Calculated properties

Q: What does DFT (r2SCAN) give for Sr₂Ni₃ZnGe₄ [P4̄m2]?
A: The Re(ε) at 633 nm is -5.3 and the absorptive part ε_2 of the complex permittivity for 633 nm light is 10.

Q: What does hybrid DFT (HSE06) give for Sr₂Cu(PO₄)₂ [C2/m]?
A: The computed minimum direct band gap is 4.26 eV.

Q: What does HSEsol give for NbFeSb [F-43m]?
A: The computed bandgap is 1.24 eV.
Experiment gives NbFeSb (F-43m) a band gap of 0.51 eV (at an unstated temperature, from high-temperature transport measurements).

Q: What does DFT (r2SCAN) give for Hf₅Rh₂In₄ [Pbam]?
A: The unscreened Drude ħω_p is 2.73 eV, the lowest of the three principal unscreened plasma energies is 1.09 eV, the lowest plasmon energy is 14.28 eV, the α_s (opaque sample) is 43 %, the visible light transmission (VLT) through a 10 nm film is 20 % and the hyperbolic spectral bandwidth Δ(ħω) is 0.05 eV.

Q: What does DFT (r2SCAN) give for lithium cuprate (Li₂CuO₂) [Immm] (for T = 300 K)?
A: The median v_g of heat-carrying phonons along the κ_max direction is 3.3 km s⁻¹ and the median lifetime of heat-carrying phonons along the direction of highest thermal conductivity is 7.7 ps.

Q: What does r2SCAN+rVV10 give for SrCaTe4 [P4/nbm] (at 300 K)?
A: The lattice thermal conductivity along the a axis is 1.9 W/mK, the lattice thermal conductivity along the b axis is 1.9 W/mK and the κ_L along c is 1.5 W/mK.

Task: estimate the DFT (r2SCAN) result for MgIr₂Ge [P4/mmm].
Answer: unscreened Drude ħω_p 4.29 eV, lowest of the three principal unscreened plasma energies 4.03 eV, lowest plasmon energy 19.90 eV, α_s (opaque sample) 45 %, visible light transmission (VLT) through a 10 nm film 26 % and hyperbolic spectral bandwidth Δ(ħω) 0.00 eV

Task: estimate the r2SCAN+rVV10 result for NiInTe₂ [I4̄2d].
Answer: magnitude of C_Q(In) 36.0 MHz, position of the highest-frequency peak in the indium NQR spectrum 6.01 MHz, electric field gradient (EFG) V_zz at tellurium nuclei -20.7 ×10²¹ V/m² and quadrupole asymmetry parameter for tellurium 0.45

Q: What does DFT (r2SCAN) give for the 121Sb Mössbauer spectrum of NaBi2Sb3O11 [Pn-3]?
A: The Sb isomer shift relative to InSb is 8.19 mm/s, the electric quadrupole interaction parameter eQV_zz for antimony is -1.66 mm/s, the electric field gradient (EFG) V_zz at antimony nuclei is 3.78 ×10²¹ V/m² and the quadrupole asymmetry parameter for antimony is 0.70.

Task: estimate the DFT-PBEsol result for the (103) surface of AcRu2Ge2 [I4/mmm].
Answer: WF 3.93 eV

Q: What does r2SCAN+U give for CsPbNpCl₆ [Imma]?
A: The magnetic moment is 0.00 μ_B/atom.

Q: What does DFT-PBEsol give for Zn₄As₂IBr [I4̄] (+0.8% equibiaxial strain in (100))?
A: The lowest optical phonon frequency at Γ (imaginary shown as negative) is 37.42 cm⁻¹.

Task: estimate the DFT (r2SCAN) result for BaIn₂O₄ [Pnma].
Answer: rms vibrational amplitude of Ba in the a direction at 298 K 0.073 Å, rms displacement of Ba along the b axis at 298 K 0.070 Å, r.m.s. amplitude of thermal vibration of Ba along the c-axis at T = 298 K 0.083 Å, rms vibrational amplitude of In in the a direction at 298 K 0.069 Å, rms displacement of In along the b axis at 298 K 0.063 Å and r.m.s. amplitude of thermal vibration of In along the c-axis at T = 298 K 0.066 Å

Q: What does DFT (r2SCAN) give for cesium gadolinium sulfate (CsGd(SO₄)₂) [P3̄]?
A: The K_0 is 14 GPa.

Q: What does DFT (r2SCAN) give for Au2Ta12N11 [P63/mmc]?
A: The mean atomic volume is 11.6 Å³/atom.

Q: What does hybrid DFT (HSE06) give for Bi₂PdO₄ [P4/ncc]?
A: The computed bandgap is 1.46 eV.

Q: What does DFT (r2SCAN) give for Ba₂Ta₁₅O₃₂ [R3̄]?
A: The electric field gradient (EFG) V_zz at barium nuclei is -2.52 ×10²¹ V/m², the quadrupole asymmetry parameter for barium is 0.00, the magnitude of C_Q(Ba) is 14.4 MHz and the position of the highest-frequency peak in the barium NQR spectrum is 7.19 MHz.

Q: What does DFT (r2SCAN) give for gadolinium titanate pyrochlore?
A: The electric field gradient (EFG) V_zz at gadolinium nuclei is -26.3 ×10²¹ V/m², the quadrupole asymmetry parameter for gadolinium is 0.00, the magnitude of C_Q(Gd) is 807 MHz, the position of the highest-frequency peak in the gadolinium NQR spectrum is 403 MHz, the electric field gradient (EFG) V_zz at titanium nuclei is 3.68 ×10²¹ V/m² and the quadrupole asymmetry parameter for titanium is 0.00.

Task: estimate the r2SCAN+rVV10 result for amorphous Sb44Te56 (remark: a learned potential made the glass).
Answer: harmonic lattice specific heat C_V at 100 K 0.170 kJ/(kg K), harmonic lattice specific heat C_V at 150 K 0.185 kJ/(kg K), harmonic lattice specific heat C_V at 200 K 0.191 kJ/(kg K), harmonic lattice specific heat C_V at 250 K 0.194 kJ/(kg K), harmonic lattice specific heat C_V at 300 K 0.196 kJ/(kg K) and harmonic lattice specific heat C_V at 400 K 0.197 kJ/(kg K)

Q: What does DFT (r2SCAN) give for ZrAsSe [Immm]?
A: The 4d-projected local density of states at the Fermi level per eV per zirconium atom is 0.21, the 4s-projected local density of states at the Fermi level per eV per arsenic atom is 0.003, the 4p-projected local density of states at the Fermi level per eV per arsenic atom is 0.12 and the 4p-projected local density of states at the Fermi level per eV per selenium atom is 0.053.

Task: estimate the DFT-PBEsol result for MgZn₂Te₃ [P3̄m1].
Answer: computed bandgap 0.00 eV

Task: estimate the AM05 result for CaSc₂TiO₆ [R3] (remark: doubtful).
Answer: conduction-band effective mass 4.19 m_e

Task: estimate the DFT (r2SCAN) result for Fe₉Ir₃B₄ [Pm].
Answer: formation energy per atom -0.19 eV/atom

Q: What does DFT (r2SCAN) give for a complex of substitutional Ge and substitutional S in c-silicon?
A: The E(d = 3.85 Å) − E(nearest pair) for q = +2 (lowest found) is 0.08 eV, the E(d = 4.52 Å) − E(nearest pair) for q = +2 (lowest found) is 0.09 eV and the E(d = 5.45 Å) − E(nearest pair) for q = +2 (lowest found) is 0.08 eV.